Calculated properties

Task: estimate the DFT-r2SCAN result for Y4SiTe3 in Cmmm.
Answer: magnetic moment 0.00 Bohr magnetons per atom

Q: What does DFT-r2SCAN give for wolframite-type GaTaO4 in P2/c?
A: The modulus of elasticity in shear is 95.3 GPa, the modulus of elasticity in tension is 250 GPa, the Poisson's ratio ν is 0.31, the crystallographic density Dx is 8.22 g/cm³, the bulk modulus is 221 GPa and the universal anisotropy index A^U is 0.25.

Q: What does DFT-r2SCAN give for RhIrPt2 in R3m?
A: The modulus of elasticity in shear is 112 GPa, the modulus of elasticity in tension is 298 GPa, the Poisson's ratio ν is 0.33, the crystallographic density Dx is 19.4 g/cm³, the bulk modulus is 295 GPa and the universal anisotropy index A^U is 0.35.

Q: What does DD-RSH-CAM give for LaCuSe2 in P63/mmc?
A: The calculated VBM–CBM gap is 3.42 eV.

Task: estimate the DFT-r2SCAN result for LaNi2SbAs in P4/nmm.
Answer: ε2^inter(0.5 eV) 60, ε2^inter(0.75 eV) 48, ε2^inter(1 eV) 31, ε2^inter(1.25 eV) 18, ε2^inter(1.5 eV) 16 and ε2^inter(2 eV) 16

Q: What does r2SCAN with HSE06 band edges give for an arsenic vacancy in TaRuAs in F-43m?
A: The PL band width W(300 K) for hole capture by the 0 state is 0.19 eV.

Q: What does r2SCAN+rVV10 give for CrP2Se6 in R3 (temp. 600 K)?
A: The third- to second-order force ratio F3/F2 in percent at classical thermal displacements is 27, the percentage of the inverse lifetime of heat-carrying phonons due to four-phonon collisions is 11 and the percentage contribution of tunneling to thermal conductivity is 6.

Q: What does r2SCAN + SOC give for LiCuP2O6 in C2/c?
A: The valence-band spin splitting Δv is 0.00 meV, the valence-band spin-splitting constant is 0.00 eV Å, the energy separation of the spin-split conduction bands is 0.00 meV and the spin-splitting parameter α of the conduction band is 0.00 eV Å.

Task: estimate the DFT-PBEsol result for K2In3 in I4/mmm.
Answer: crystallographic density Dx 4.028 g/cm³, mean NN distance 3.120 angstrom, lattice constant a 6.783 angstrom, length of lattice vector c 15.15 angstrom and mean nearest-neighbour (NN) distance of potassium for a coordination number of 12 3.913 angstrom

Q: What does DFT-PBEsol give for Mn2AlGe in I4mm?
A: The formation energy per atom is -0.23 eV/atom.

Q: What does DFT-r2SCAN give for Li4Ta3NbO12 in R3 (remark: signs depend on the cell's orientation)?
A: The piezoelectric constant d11 is 0.2 pC/N, the piezoelectric constant d14 is 0.3 pC/N, the piezoelectric constant d15 is -38.7 pC/N, the piezoelectric constant d22 is 13.0 pC/N, the piezoelectric constant d31 is 1.5 pC/N and the piezoelectric constant d33 is -7.3 pC/N.

Q: What does DFT-HSE06 give for Rb2ZnGeTe4 in I-42m (remark: without LO-TO splitting)?
A: The highest phonon wavenumber at q = 0 (without LO–TO splitting) is 240 1/cm.

Task: estimate the DFT-r2SCAN result for Ba2ZrTcO6 in Fm-3m.
Answer: magnetic moment 0.00 Bohr magnetons per atom

Q: What does PET-OMAD-S (machine-learned potential) give for Pt4SiGe3 in Cm?
A: The lowest zone-center optical phonon frequency (negative if imaginary) is 64.87 1/cm.

Task: estimate the DFT-r2SCAN result for Ba5Dy8Zn4O21 in I4/m.
Answer: EFG Vzz (Zn) 3.73 ×10²¹ V/m², asymmetry parameter η of the Zn EFG tensor 0.30, abs(CQ) for Zn 11.0 MHz and maximum zinc nuclear quadrupole resonance (NQR) frequency 3.25 MHz

Task: estimate the vdW-DF3-opt2 result for hexagonal HfB2.
Answer: B0 260 GPa
Measurements on HfB2 (P6/mmm) find a bulk modulus of 282 GPa (powder, radial X-ray diffraction under pressure).

Q: What does DFT-r2SCAN give for the (011) surface of orthorhombic NiGe in Pnma (slab: large)?
A: The meta-GGA (r2SCAN) adsorption energy for *H is -0.19 eV, the CO adsorption energy (r2SCAN) is -1.04 eV and the r2SCAN adsorption energy of H relative to that of CO is 0.85 eV.

Q: What does r2SCAN+rVV10 give for NiRuTaTe2 in P2_1/m?
A: The crystallographic density Dx is 9.66 g/cm³, the cohesive energy (E_coh) is 5.33 eV/atom and the DOS at EF is 0.434 per eV per atom.

Q: What does DFT-r2SCAN give for Al6Ge5 in R-3c?
A: The formation energy per atom is 0.04 eV/atom.

Task: estimate the DFT-HSE06 result for the (101) surface of alpha-cristobalite GeO2 (O termination above O and Ge, from the bulk band edges).
Answer: CBM depth below vacuum 4.20 eV

Q: What does DFT-PBEsol give for MgInAlSe4 in I-4 (remark: doubtful)?
A: The hole effective mass mh* harmonically averaged over directions is 1.305 m0.

Task: estimate the r2SCAN+rVV10 result for La4GeTe3 in Cmmm.
Answer: formation energy per atom -1.71 eV/atom

Q: What does r2SCAN+U give for BiCrTiO6 in P42nm?
A: The electron effective mass in the ab plane is 1.0 m0 and the electron effective mass along c is 4.0 m0.

Task: estimate the r2SCAN+rVV10 result for the (10-10) surface of GaRh12Sb11Se12 in P3.
Answer: surface formation energy 1.40 J m-2

Q: What does r2SCAN+rVV10 give for SnGeSe4 in P-42c (temp. 300 K)?
A: The lattice thermal conductivity is 1.6 W/m·K, the lattice thermal conductivity without isotope scattering is 1.6 W/m·K, the polycrystalline lattice thermal conductivity (100 nm grain size) is 1.3 W/m·K, the lattice thermal diffusivity αL is 1.2 mm²/s, the isochoric heat capacity Cv is 1.38 MJ/(m³ K) and the heat-capacity-weighted relative anharmonic linewidth (% of phonon frequency) is 1.3.

Task: estimate the DFT-r2SCAN result for SrTiSi2O7 in Cmcm (temp. 600 K).
Answer: third- to second-order force ratio F3/F2 in percent at classical thermal displacements 19, percentage of the inverse lifetime of heat-carrying phonons due to four-phonon collisions 25 and percentage contribution of tunneling to thermal conductivity 33

Task: estimate the DFT-r2SCAN result for Cu2SiTe2Se in Cmc2_1.
Answer: low-frequency dielectric constant 14.4

Q: What does DFT-r2SCAN give for the (151) surface of SrMg4Ga2 in Cmmm?
A: The workfunction is 3.45 eV.

Q: What does DFT-r2SCAN give for La2ZrIr4Ga3 in P-4m2?
A: The unscreened Drude plasma energy is 2.66 eV, the minimum principal-axis bare plasma energy ħω_p,min is 2.18 eV, the lowest volume plasmon energy Ep is 13.69 eV, the solar absorptivity of the opaque material is 47 %, the T_lum (film thickness 10 nm) is 25 % and the hyperbolic window width is 0.00 eV.

Task: estimate the r2SCAN+U result for CaCoGe2O6 in C2/c (at 600 K).
Answer: frequency ω at which the normalized cumulative κL of 100 nm grains reaches 50% 81 1/cm and frequency ω at which the normalized cumulative κL of 100 nm grains reaches 90% 242 1/cm

Q: What does r2SCAN+rVV10 give for CaYAgSe3 in P2_1/m?
A: The average Bader volume of Ag is 19.1 Å³, the average Bader volume of Ca is 14.4 Å³, the average Bader volume of Y is 14.9 Å³ and the average Bader volume of Se is 32.9 Å³.

Task: estimate the DFT-r2SCAN result for ScNi2Ir in P4/mmm.
Answer: formation energy per atom -0.48 eV/atom